Simulation summary

crystal	space group	experimental value	functional	remark	result
amorphous Al oxynitride with 50% N	-	-	r²SCAN+rVV10	a learned potential made the glass	density 3.10 g/cm³
CaIr2O5	Pnma	-	r²SCAN	-	density 9.50 g/cm³; energy above competing phases 126 meV/atom; cohesive energy 5.23 eV/atom; states at Fermi level 0.36 per eV per atom
HgMo2Te2Se2	P-3m1	-	r²SCAN+rVV10	-	density 7.91 g/cm³; cohesive energy 3.69 eV/atom
BaCoInO4	Pna21	-	r²SCAN+U	-	density 5.35 g/cm³
CdAsP	C2	-	r²SCAN	-	density 5.065 g/cm³; mean distance to the nearest neighbour 2.386 Å; lattice constant a 4.593 Å; lattice constant b 11.17 Å; lattice constant c 6.008 Å; β of the conventional cell 111.8 °
C4N5S3	P-1	-	r²SCAN+rVV10	-	density 2.19 g/cm³; energy above competing phases 356 meV/atom; cohesive energy 4.99 eV/atom
amorphous Fe56Si20B24	-	-	r²SCAN	a learned potential made the glass	density 6.42 g/cm³
Co5Ir	C2/m	-	r²SCAN	-	density 11.57 g/cm³; cohesive energy 5.11 eV/atom; states at Fermi level 0.72 per eV per atom
BaMo2O3(PO4)(P2O7)	Cc	-	r²SCAN+U	-	density 3.94 g/cm³; energy above competing phases -1 meV/atom
ZrTe3	P21/m	density 6.97 g/cm³, a = 5.892, b = 3.923, c = 10.097 Å (powder X-ray diffraction, on the paper's own axes)	rev-vdW-DF2	-	density 6.778 g/cm³; mean distance to the nearest neighbour 2.927 Å; lattice constant a 5.933 Å; lattice constant b 3.887 Å; lattice constant c 10.16 Å; β of the conventional cell 97.70 °
YGeO	P4/nmm	-	r²SCAN	-	density 5.31 g/cm³; energy above competing phases 52 meV/atom; cohesive energy 5.94 eV/atom; states at Fermi level 0.19 per eV per atom
FeTiO3	Cc	FeTiO3 (ilmenite, R-3): density 4.7 g/cm³ (from specific gravity)	r²SCAN+U	-	density 4.78 g/cm³; energy above competing phases 25 meV/atom
TiNbFe2	Fm-3m	-	GGA-PBEsol	-	density 7.95 g/cm³; energy above competing phases 56 meV/atom; states at Fermi level 0.84 per eV per atom
InTi2RuO5	Pm	-	r²SCAN+U	-	density 5.49 g/cm³; energy above competing phases 93 meV/atom; states at Fermi level 0.14 per eV per atom
La3Nb2Ge2	I4/mmm	-	r²SCAN	-	density 6.76 g/cm³; energy above competing phases 107 meV/atom; cohesive energy 5.17 eV/atom; states at Fermi level 0.54 per eV per atom
KNa2As	Fm-3m	-	r²SCAN+rVV10	-	density 2.74 g/cm³; energy above competing phases 9 meV/atom; cohesive energy 2.08 eV/atom